How well do first-principles methods describe NaCl-type LiBr?

### Bulk modulus
| source | value | notes |
|---|---|---|
| PET-OMAD-S (machine-learned potential) | 29.82 GPa | calculated |
| B3LYP | 24.3 GPa | calculated |
| HSE06 hybrid DFT | 26.6 GPa | calculated |
| PBE0 | 26.8 GPa | calculated |
| DFT-LDA | 33.45 GPa | calculated |
| DFT (PBE) | 25.83 GPa | calculated |
| PET-OMAD, Reuss's bound at 300 K, on a structure that the potential relaxed and DFT didn't | 22.3 GPa | calculated |
| r²SCAN+rVV10 | 30 GPa | calculated |
| DFT (PBEsol) | 28.99 GPa | calculated |
| r2SCAN meta-GGA | 28 GPa | calculated |
| HSE06+D3 | 32 GPa | calculated |
| PBEsol, Reuss's bound at 300 K, on the crystal relaxed again in that | 23.9 GPa | calculated |
| PET-MAD, Reuss's bound at 300 K, on a structure that the potential relaxed and DFT didn't | 24.3 GPa | calculated |
| PBE+D3(BJ) | 31.73 GPa | calculated |
| expt. | 23.8 GPa | NaCl structure, 298 K, adiabatic |
| expt. | 24.1 GPa | ultrasonic |

### Static dielectric constant
| source | value | notes |
|---|---|---|
| HSE06 hybrid DFT | 17.2 | calculated |
| r²SCAN+rVV10 | 12.4 | calculated |
| revPBE | 24.5 | calculated |
| r²SCAN0 | 14.4 | calculated |
| PBE0 | 16.7 | calculated |
| DFT (PBEsol) | 12.44 | calculated |
| HSE06+D3 | 11.4 | calculated |
| DFT (PBE) | 17.46 | calculated |
| r²SCAN+D3 | 12.2 | calculated |
| DFT-LDA | 11.55 | calculated |
| PBE+D3(BJ) | 12.01 | calculated |
| r2SCAN meta-GGA | 14.3 | calculated |
| RPBE+D3 | 19.96 | calculated |
| PBE+D3 | 12.1 | calculated |
| expt. | 13.2 | table mostly at 300 K |
| expt. | 13.25 | tabulated |

### Melting point
| source | value | notes |
|---|---|---|
| r2SCAN meta-GGA | 700.2 K | calculated |
| expt. | 823 K | - |
| expt. | 825 K | cubic |
| expt. | 547 °C, or 820 K | cubic |

### Density
| source | value | notes |
|---|---|---|
| r²SCAN+rVV10 | 3.58 g/cm³ | calculated |
| HSE06 hybrid DFT | 3.5 g/cm³ | calculated |
| DFT (PBE) | 3.446 g/cm³ | calculated |
| r²SCAN+U+rVV10 | 3.59 g/cm³ | calculated |
| DFT (PBEsol) | 3.643 g/cm³ | calculated |
| r2SCAN meta-GGA | 3.5 g/cm³ | calculated |
| r²SCAN0 | 3.53 g/cm³ | calculated |
| r²SCAN+U | 3.5 g/cm³ | calculated |
| expt. | 3.464 g/cm³ | 298 K, given as specific gravity |
| expt. | 3.47 g/cm³ | single crystal, 298 K |
| expt. | 3.46 g/cm³ | theoretical density |

### Formation energy
| source | value | notes |
|---|---|---|
| BLYP | -1.627 eV/atom | calculated |
| HSE06+D3 | -1.742 eV/atom | calculated |
| PET-MAD-S 1.6 (machine-learned potential) | -1.839 eV/atom | calculated |
| DFT (PBEsol) | -1.675 eV/atom | calculated |
| rVV10 | -1.597 eV/atom | calculated |
| HSE06 hybrid DFT | -1.673 eV/atom | calculated |
| r²SCAN+rVV10 | -1.736 eV/atom | calculated |
| DFT (PBE) | -1.546 eV/atom | calculated |
| PBE0 | -1.686 eV/atom | calculated |
| LAK | -1.718 eV/atom | calculated |
| PET-OMat-S (machine-learned potential) | -1.655 eV/atom | calculated |
| DFT-LDA | -1.824 eV/atom | calculated |
| BEEF-vdW | -1.58 eV/atom | calculated |
| r2SCAN meta-GGA | -1.736 eV/atom | calculated |
| expt. | -83.9 kcal/mol, or -1.82 eV/atom | formation enthalpy, NaCl type, 298 K |
| expt. | -350.9 kJ/mol, or -1.818 eV/atom | formation enthalpy, 298 K |
| expt. | -350 kJ/mol, or -1.81 eV/atom | formation enthalpy, cubic |

### Entropy at 300 K
| source | value | notes |
|---|---|---|
| PET-OMAD-S (machine-learned potential) | 72.46 J/(K mol LiBr) | calculated |
| DFT-LDA | 69.14 J/(K mol LiBr) | calculated |
| DFT (PBEsol) | 71.88 J/(K mol LiBr) | calculated |
| expt. | 74.3 J/(mol K) | standard entropy, 298 K |